DFT results

| Crystal | Space group | Case | measured | Theory | Result |
|---|---|---|---|---|---|
| BN | F-43m | -0.5% biaxial strain in the (111) plane | unstrained BN (F-43m): thermal conductivity = 760 W/(m K) (300 K); unstrained BN (cubic, F-43m): thermal conductivity = 6 W/(cm K), or 600 W/(m K) (300 K) | r2SCAN meta-GGA | lowest zone-center optical phonon frequency (negative if imaginary) 1042 cm-1; average lattice thermal conductivity at room temperature 867.0 W m⁻¹ K⁻¹; κ<sub>lat</sub> ⊥ c at room temperature 865.6 W m⁻¹ K⁻¹; lattice thermal conductivity κ<sub>L</sub> along c at room temperature 870.0 W m⁻¹ K⁻¹; directionally averaged lattice thermal conductivity at room temperature without isotope scattering 1924 W m⁻¹ K⁻¹ |
| CdPd<sub>2</sub>Y | P6<sub>3</sub>/mmc | pressure: 9 GPa | - | CHGNet 0.3.0 (machine-learned potential) | lowest zone-center optical phonon frequency (negative if imaginary) 44.48 cm-1 |
| delafossite LaCuO2 | R-3m | - | - | GGA-PBEsol | lowest zone-center optical phonon frequency (negative if imaginary) 114.2 cm-1; ⟨ε<sub>∞</sub>⟩ 4.965; n<sub>avg</sub> (long-wavelength limit, mean over directions) 2.228; birefringence n<sub>∥</sub> − n<sub>⊥</sub> relative to the optic axis -0.115 |
| W<sub>3</sub>Ta<sub>5</sub> | Im-3m | - | - | GGA-PBEsol | lowest zone-center optical phonon frequency (negative if imaginary) 124.7 cm-1 |